DFT results

K2CoH7 [No. 44], no spin; r2SCAN; mean atomic volume 13.1 Å³ per atom
Nb6AlSn [No. 200]; PBE; mass density 8.03 g/cm3; signed distance to the hull of all other phases (positive above) 24 meV atom⁻¹; cohesive energy 6.24 eV per atom; Fermi-level density of states 1.67 per eV per atom
K2GeTeO6 [No. 163]; r2SCAN; electric field gradient Vzz at the K site -3.39 10²¹ V/m²; K quadrupolar asymmetry parameter ηQ 0.00; ³⁹K pure quadrupole resonance frequency 2.47 MHz; nuclear quadrupole coupling constant of potassium-39 4.94 MHz
perovskite MgCNi3; LDA; mean density of states in a window of roughly ±0.2 eV centred on EF 0.849 states/eV per atom
D022 TiAl3 [I4/mmm], +0.8% uniaxial strain along [001]; EAM (force field) (remark: doubtful: it relaxed to a cell whose proportions differ from the given one's by over 8%); lowest zone-centre optic mode frequency (negative when imaginary) 220.8 cm-1
RbCdAs3O6 [No. 143]; r2SCAN; enthalpy of formation -1.36 eV per atom
cassiterite (SnO2); PBEsol; arithmetic mean of the Voigt and Reuss shear moduli 88.29 GPa; polycrystalline Young's modulus (Hill) 229.7 GPa; elastic constant C11 230.6 GPa; elastic constant C12 163.0 GPa; elastic constant C13 144.1 GPa; vs lab value: shear modulus = 101.8 GPa (rutile), Young's modulus = 263 GPa (298 K), C11 = 261.7 GPa (cassiterite (rutile structure), 298 K), C12 = 177.2 GPa (single crystal), C13 = 155.5 GPa (single crystal)
Li2BiSe2Br [No. 160]; r2SCAN; mass density 4.87 g/cm3; signed distance to the hull of all other phases (positive above) 6 meV atom⁻¹; cohesive energy 3.09 eV per atom